[HSE06] Cu2 Ge1 La2 Si1 [P-6m2, #187]: theoretical VBM–CBM gap = 0.00 eV
[r²SCAN] La3Si2 [P4/mbm] (remark: the magnetic order is undecided): highest magnetic moment on any atom = 0.12 μB, net magnetization = 0.06 T, magnitude of the spin polarization at the Fermi level = 33 %, min(E_non-FM) − EFM = 4 meV per magnetic atom
[rev-vdW-DF2] erbium vanadate [I4₁/amd, #141]: rigidity modulus μ of the isotropic aggregate = 54.0 GPa, isotropic Young's modulus = 144 GPa, ν_iso = 0.332, C11 = 262 GPa, C12 = 52.9 GPa, C13 = 87.6 GPa [lab value: C11 = 256.6 GPa (Brillouin scattering), C12 = 53 GPa (Brillouin scattering), C13 = 79 GPa (Brillouin scattering)]
[r²SCAN] MgB2O4 [I-4]: D_calc = 3.15 g/cm^3, decomposition energy (negative if stable) = 50 meV per atom, cohesive energy = 6.35 eV atom⁻¹
[PBEsol+DMFT at 600 K with a fixed double counting] Co14 Ni1 [P4₂/mnm, #136]: proportion of states on the magnetic ions at the poorer edge of the DMFT band gap, defined as 0 if the gap is absent or set by a broad band = 0.00 %
[r2SCAN+rVV10 shifted to the HSE06 gap] RbCuAsCl6 [C2]: b-axis refractive index at 589 nm = 1.95, refractive index at 5° from [001] at a wavelength of 589 nm = 1.95, refractive index at 589 nm for light polarized almost perpendicular to the bc plane = 2.06
[r²SCAN] In3 Sb3 Zr10 [P-62m, #189]: interband ε2 at 3 eV = 11, interband ε2 at 5 eV = 11
[r²SCAN] Ca2 Pd1 Zn7 [P-4m2, #115]: number of electrons in occupied 4d states per Pd atom = 9.6, centre of gravity of the occupied Pd 4d states with respect to the Fermi energy = -3.06 eV, number of electrons in occupied 3d states per Zn atom = 10, centre of gravity of the occupied Zn 3d states with respect to the Fermi energy = -7.46 eV
[r²SCAN] ordered In₀.₇₅Ga₀.₂₅As [I4/mmm, #139], 1.5 GPa: volume strain εV = -1.918 %
[r2SCAN+rVV10] rhombohedral KNdS₂ (10-14)/monoclinic BaBiO₃ (010) stack: W_sep = 0.95 J/m^2, shortest interatomic distance across the interface = 1.68 Å, dipole-induced potential shift at the interface = -0.01 eV
[r²SCAN] B1 Si1 Ta2 [P6₃/mmc, #194], lattice parameters set to Ta₂GaB values: mean nearest-neighbour (NN) spacing = 2.387 Å, ⟨dNN⟩ (Si site, 12-fold coordination) = 2.973 Å
[SOGGA] LuSeF [P4/nmm] (remark: doubtful: it includes the strain energy of another functional's geometry): formation energy from the elements = -2.74 eV atom⁻¹